DFT results

Compound	Space group	System	Method	B_0 [GPa]	experiment
Sn2InMg	P4/mmm	-	r2SCAN	46	-
Au2ZrSr	P4/mmm	-	PBEsol	80	-
RhPrSi2	Cmcm	-	r2SCAN	125	-
Pd4Co4Mn	I4/mmm	at the lattice parameters of MnCo4Ni4	PBEsol	413	-
L12 Al3Yb	-	-	r2SCAN	76	bulk modulus 91.3 GPa (polycrystal, 295 K, resonant ultrasound spectroscopy)
12R-FeLiRb2F6	R-3m	-	r²SCAN+U	46	-
SnAg2Te3	Fdd2	-	r²SCAN+rVV10	42	-
MnSc3C4	Immm	-	r2SCAN	167	-
Sr2CoS3O9	P-1	-	r²SCAN+U	48	-
Zn3InAlS6	R3	-	PBEsol	49	-
Sr6Ga5	Immm	-	r2SCAN	27	-
FeCoNiO4	Imma	-	r²SCAN+U	200	-
Mg2Rb2Te3	C2/c	-	r²SCAN+rVV10	22	-
RuMg2LaBa	P4/mmm	-	r2SCAN	39	-
In2PtRhTi2	P-6m2	-	HSE06	158	-
In4Zr3Sc	P4/mmm	-	r2SCAN	93	-
SnAuTi	P63mc	-	r2SCAN	88	-
ULa3As4	Pm-3m	-	SevenNet-0 (machine-learned potential)	64	-
Be2RhMn	Fm-3m	-	r2SCAN	176	-
C9H13ClN2O2	P-1	-	r²SCAN+rVV10	12	-
Ga2Si2O7	P21/c	-	r2SCAN	130	-
Al3RhLa3Ge2	P-62m	-	PET-MAD-S 1.6 (machine-learned potential)	68	-
InTa2B	P63/mmc	-	r2SCAN	169	-
AlTa4C3	P63/mmc	-	OFR2	250	bulk modulus 261 GPa (powder, anvil cell compression)